NaTlMgTiNbTe5 (Pm) | r²SCAN | bulk modulus: 41 GPa
La2SrO4 (Cmcm, No. 63), valence-band holes | r2SCAN with spin–orbit coupling | maximum PF/τ at 300 K: 27 ×10¹⁰ W/(m K² s) | maximum PF/τ at 600 K: 43 ×10¹⁰ W/(m K² s) | maximum PF/τ at 900 K: 47 ×10¹⁰ W/(m K² s)
Al20Cr2U (100) (Fd-3m, No. 227), top layer 2 Al, then UAl4 | r²SCAN | vacuum work function: 4.04 eV
Im-3m Cr(110) on Pm-3m TbZn(110) | r2SCAN+rVV10 | work of interfacial separation: 3.40 J m-2 | minimum distance across the interface d_min: 2.58 Å | ΔΦ (Cr relative to TbZn): 1.18 eV
CoTe (cobalt monotelluride) (R3m, No. 160) | r²SCAN | N(E_F) including spin-orbit coupling: 0.81 per eV per atom
Al7Ag2Y3 (R-3m, No. 166) | r²SCAN | rms displacement of Y along c at 298 K: 0.085 Å | root mean square atomic displacement (Y, ⊥ c, 298 K): 0.075 Å | rms displacement of Ag along c at 298 K: 0.075 Å | root mean square atomic displacement (Ag, ⊥ c, 298 K): 0.099 Å | rms displacement of Al along c at 298 K: 0.081 Å | root mean square atomic displacement (Al, ⊥ c, 298 K): 0.082 Å
Al2GaFe5 (P4/mmm, No. 123) | SevenNet-0 (machine-learned potential) | average volume per atom: 12.1 Å^3/atom
Gd3NbO7 (P-1), (010) surface, ending in half a plane of O over 2 O, 2 Gd, 2 Gd, 2 O, 2 O and 2 O, from the bulk band edges | HSE06 | conduction band minimum below the vacuum level: 2.25 eV
ZnMgSrTeO6 (P-3, No. 147) | r²SCAN | average volume per atom: 13.8 Å^3/atom
Ge3SeTe2 (P3m1, No. 156), +1.2% equibiaxial strain in (0001) | PBEsol | softest optical mode frequency at q = 0 (negative if unstable): 51.58 cm^-1
Li3MgSi4 (P41) | r²SCAN | bulk modulus: 58 GPa
Ru2Ni2La3P4 (P-3m1, No. 164) | r²SCAN | dip position in the reflection spectrum: 690 nm | reflectance at the dip minimum: 39 %
Au2CuSn3 (R-3c, No. 167) | PBEsol | softest optical mode frequency at q = 0 (negative if unstable): 44.82 cm^-1
PtSn3S5Te3 (Cm, No. 8), Bi_Sn (site 1 of 3), 1 out of 6 | PET-OMAD-S (machine-learned potential) (remark: doubtful: it includes the strain energy of another functional's geometry) | substitutional energy: 0.67 eV
MnNi2Se6 (C2/m, No. 12) | r2SCAN+rVV10 | electric field gradient V_zz at Ni: 0.75 ×10²¹ V/m² | asymmetry parameter of the electric field gradient at Ni: 0.10 | magnitude of e²qQ/h at the Ni site: 2.94 MHz | highest ν_NQR(Ni): 1.47 MHz | electric field gradient V_zz at Mn: 0.96 ×10²¹ V/m² | asymmetry parameter of the electric field gradient at Mn: 0.47
Y3Au3Ga8 (C2/m) | r²SCAN | DOS(E_F): 0.37 per eV per atom
hexagonal Mg2Th | r²SCAN | interband part of Im ε(ω) at a photon energy of 0.5 eV: 135 | interband part of Im ε(ω) at a photon energy of 0.75 eV: 79 | interband part of Im ε(ω) at a photon energy of 1 eV: 58 | interband part of Im ε(ω) at a photon energy of 1.25 eV: 47 | interband part of Im ε(ω) at a photon energy of 1.5 eV: 38 | interband part of Im ε(ω) at a photon energy of 2 eV: 24
CsCl-type iron monoaluminide, +1.6% (111) biaxial strain, out-of-plane dimension fixed | rev-vdW-DF2 | D(E) averaged from about 0.2 eV below to about 0.2 eV above E_F: 1.180 states/eV per atom | average band velocity magnitude at E_F: 2.974 10⁵ m/s | degree of spin polarisation around E_F: -73.10 % | largest atomic spin magnetic moment: 0.689 μB | total energy per atom referenced to zero strain: 8.164 meV per atom | average in-plane stress (tensile positive): 6.737 GPa; vs measured: unstrained FeAl (Pm-3m): ordered moment = 0 μB (for Fe)
spinel iron thiochromite | OFR2 | spin contribution to the Fe magnetic moment: 2.98 μB | spin contribution to the Cr magnetic moment: 2.54 μB; vs measured: ordered moment = 3.69 μB (for Fe, at 4 K, by neutron diffraction, on a powder), ordered moment = 2.64 μB (for Cr, at 4 K, by neutron diffraction, on a powder)
K3NdP2S8 (P21/c) | r2SCAN+rVV10 | VB1–VB2 splitting: 0.00 eV
P63/m Nb3Se4(10-10) on Pca21 ZrO2(100) | r2SCAN+rVV10 with HSE06 band edges (remark: this method failed a lab check: a barrier's change between two metals on one substrate) | electron injection barrier: 0.72 eV | hole injection barrier: 4.78 eV
wilhelmkleinite (ZnFe2As2O10H2) | r2SCAN+U and HSE06 | static dielectric constant κ: 10.2
Ge2S3Br2 (P-1, No. 2) | r2SCAN+rVV10 | d_NN(Ge–S): 2.22 Å | d_NN(Ge–Br): 2.28 Å
CoSi(100)/NbO(100) junction | r2SCAN+rVV10 | work of interfacial separation: 4.33 J m-2 | minimum distance across the interface d_min: 2.41 Å | ΔΦ (CoSi relative to NbO): 1.25 eV
UK3S4 (P2/c, No. 13) | r2SCAN+rVV10 | energy above the hull (EAH): 0.0 meV per atom | cohesive energy per atom: 4.27 eV atom⁻¹ | density: 3.57 g cm⁻³ | ΔE_f with SOC: -1.648 eV atom⁻¹
Ga6InZn6 (Immm, No. 71) | r²SCAN | interband part of Im ε(ω) at a photon energy of 3 eV: 7.0 | interband part of Im ε(ω) at a photon energy of 5 eV: 1.3
TaVO4 (I41md) | r2SCAN+rVV10 | total magnetic moment per atom: 0.33 μB/atom
CuP2Se (Pbca, No. 61) | r2SCAN+rVV10 | calculated minimum direct band gap: 0.94 eV
Ag2ZnIn2S5 (Cm), Zn on In's site, site 2a at 0.81 0 0.8, in the growth that favours it most | r2SCAN with HSE06 band edges | formation energy at the VBM for charge state 0: 0.52 eV | formation energy at the VBM for charge state -1: 0.63 eV
c-Zr3N4 (I-43d), Al on Zr's site, in equilibrium with the phases into which the crystal would decompose | r2SCAN with HSE06 band edges | energy of defect formation with the Fermi level at the gap centre: 2.41 eV
AgPt5Ca6 (Cmmm, No. 65) | r²SCAN | real part of the dielectric function at 633 nm: -14 | imaginary permittivity ε″ at 633 nm: 13
chalcopyrite CuAlSe2 (I-42d), Se on Al's site | r2SCAN with HSE06 band edges | unpaired-electron count n_unp at a net charge of +1: 0.00 | unpaired-electron count n_unp at a net charge of 0: 1 | unpaired-electron count n_unp at a net charge of -1: 0.00 | unpaired-electron count n_unp at a net charge of -2: 1 | unpaired-electron count n_unp at a net charge of -3: 0.00